DFT results

BaCa3Ti4O12 (space group Im-3m); r2SCAN; highest zone-centre vibration of the computed cell 824.1 cm⁻¹
Al3GaP4 (space group P-43m, cubic); PBEsol; highest zone-centre vibration of the computed cell 433.7 cm⁻¹; energy of mixing from AlP and GaP in the F-43m structure 3.125 meV/atom
NbWO5 (space group Amm2); SevenNet-l3i5 (machine-learned potential); highest zone-centre vibration of the computed cell 817.1 cm⁻¹
Be4SeTe3 (space group P-43m, cubic); PBEsol; highest zone-centre vibration of the computed cell 563.4 cm⁻¹; energy of mixing from BeTe and BeSe in the F-43m structure 25.41 meV/atom
AlInP2 (space group P-4m2, tetragonal); PBEsol; highest zone-centre vibration of the computed cell 412.4 cm⁻¹; energy of mixing from InP and AlP in the F-43m structure 10.88 meV/atom
half-Heusler ZrNiSn (space group F-43m); PBEsol; highest zone-centre vibration of the computed cell 233.1 cm⁻¹; Poisson's ratio (Hill average) 0.253; longitudinal speed of sound in a polycrystal 5.498 km/s; transverse speed of sound in a polycrystal 3.162 km/s; elastic Debye temperature 394.3 K [lab value: Poisson's ratio = 0.249 (half-Heusler, polycrystal, RUS), Debye temperature = 398 K (from elastic constants, speeds of sound)]